wurtzite AlN by PBEsol+D3(BJ) → m_h* (harmonic average over directions) 0.661 m_0
Hg2BeSTe2 (space group No. 44) by TASK → m_h* (harmonic average over directions) 0.165 m_0
cristobalite-type BAsO4 (space group No. 82), P = 3 GPa by PBE (remark: doubtful) → m_h* (harmonic average over directions) 2.337 m_0
HfSiC2 (space group R3m) by r2SCAN (remark: doubtful) → m_h* (harmonic average over directions) 1.095 m_0
zinc-blende BP, under +3.38% shear between [110] and [001] by optB88-vdW → m_h* (harmonic average over directions) 0.308 m_0, strain energy 7.620 meV/atom, shear stress 5.971 GPa
α-CsPbBr3, P = 3 GPa by revPBE+SOC → m_h* (harmonic average over directions) 0.081 m_0 [experiment: CsPbBr3 (Pnma) at ambient pressure: hole mass = 0.26 m_e (angle-resolved photoelectron spectroscopy)]
CaCl2 (space group No. 225) by optB88-vdW → m_h* (harmonic average over directions) 0.937 m_0
ordered SrHf0.5Ti0.5O3 (space group No. 123), P = 12 GPa by PBE (remark: doubtful) → m_h* (harmonic average over directions) 1.165 m_0
antifluorite Li2Te (space group Fm-3m), -1.2% uniaxial strain along [111] by PBE+D3 (remark: doubtful) → m_h* (harmonic average over directions) 0.370 m_0, strain energy 0.919 meV/atom, tension-positive uniaxial stress -1.442 GPa
ordered InSe0.625S0.375 (space group No. 156) by PBE+D3(BJ) → m_h* (harmonic average over directions) 0.157 m_0
Li3Sb (space group Fm-3m), +0.8% biaxial strain in the (001) plane by LDA → m_h* (harmonic average over directions) 0.276 m_0, strain energy 0.311 meV/atom, average in-plane normal stress (+ tensile, − compressive) 0.391 GPa
ordered AlAs0.5Sb0.5 (space group No. 115) by WC → m_h* (harmonic average over directions) 0.182 m_0
Li2BaMgP2O8 (space group No. 147) by PBEsol+D3 (remark: doubtful) → m_h* (harmonic average over directions) 3.106 m_0
Cu2O (space group Pn-3m), -1.5% biaxial strain in the (001) plane by rev-vdW-DF2 → m_h* (harmonic average over directions) 0.413 m_0, strain energy 0.893 meV/atom, average in-plane normal stress (+ tensile, − compressive) -0.698 GPa [experiment: unstrained Cu2O (Pn-3m): hole mass = 0.7 m_e]
wurtzite ZnO (space group P63mc) by WC → m_h* (harmonic average over directions) 0.457 m_0 [experiment: hole mass = 0.59 m_e (wurtzite, single value)]
B2NP (space group No. 25) by PBE+D3(BJ) → m_h* (harmonic average over directions) 0.537 m_0